First-principles data

Formula  Symmetry  measured  Theory  Remark  Result
MoNiRu  P21/m, No. 11  -  DFT-r2SCAN  -  interband ε_2 at 0.5 eV 94; interband ε_2 at 0.75 eV 81; interband ε_2 at 1 eV 69; interband ε_2 at 1.25 eV 56; interband ε_2 at 1.5 eV 50; interband ε_2 at 2 eV 42
Cr3ZnB  P-4m2, No. 115  -  DFT-r2SCAN  -  V/N 11.3 Å³/atom
La2MnScSe5  Cmc21, No. 36  -  DFT-r2SCAN  -  calculated E_g 0.00 eV
VIr on α-Ga2O3(0001)  -  -  r2SCAN with HSE06 band edges  this method failed its lab check  Schottky barrier height for electrons 0.72 eV; Schottky barrier height for holes 3.91 eV
Sr2PtTiO6  P21/c, No. 14  -  DFT-r2SCAN  -  density ρ 7.06 g/cm3
KLuAgTe3  P21/m, No. 11  -  r2SCAN+rVV10  -  Ag 4d partial density of states at the Fermi level per eV per Ag atom 0.16; Lu 5d partial density of states at the Fermi level per eV per Lu atom 0.12; Lu 4f partial density of states at the Fermi level per eV per Lu atom 0.006; Te 5s partial density of states at the Fermi level per eV per Te atom 0.004; Te 5p partial density of states at the Fermi level per eV per Te atom 0.57
Ca3La2PuN6  C2/m, No. 12  -  DFT-r2SCAN  -  number of 5d electrons per lanthanum atom in filled states 1.5; occupied La 5d band center relative to the valence band maximum -2.31 eV; number of 4f electrons per lanthanum atom in filled states 0.2; occupied La 4f band center relative to the valence band maximum -1.69 eV; number of 6d electrons per plutonium atom in filled states 1.9; occupied Pu 6d band center relative to the valence band maximum -2.82 eV
Sb2Te3  C2/m  Sb2Te3 (alpha, rhombohedral, R-3m): bulk modulus 36.1 GPa (powder, equation of state from earlier experiments)  r2SCAN+rVV10  -  band gap pressure coefficient -184 meV/GPa; calculated volume deformation potential of the band gap a_V 4.41 eV; calculated logarithmic volume derivative of the minimum direct bandgap 2.24 eV; bulk modulus −V(∂P/∂V) 24.0 GPa
cobalt orthosilicate  Imma, No. 74  refractive index 1.95 (beta (modified spinel), at 589 nm, greatest principal value)  DFT-HSE06  -  high-frequency dielectric constant 3.73; refr. index 1.93; Δn 0.033; below-bandgap Fresnel reflectance 0.101; α_e 7.87 Å³ per formula unit
aluminum monotelluride  R-3m, No. 166  -  r2SCAN+SOC  -  spin-splitting energy ΔE (VB) 0.00 meV; spin-splitting parameter α of the valence band 0.00 eV Å; conduction-electron spin splitting 0.00 meV; spin-splitting strength α in the conduction band 0.00 eV Å
SnTe  R3m  -  r2SCAN+rVV10  -  mean Sn Bader volume 26.1 Å^3; mean Te Bader volume 37.8 Å^3
Y2NiSe  Cmcm, No. 63  -  DFT-r2SCAN  -  average partial charge on yttrium by Bader partitioning 1.60 e; average partial charge on nickel by Bader partitioning -1.63 e; average partial charge on selenium by Bader partitioning -1.58 e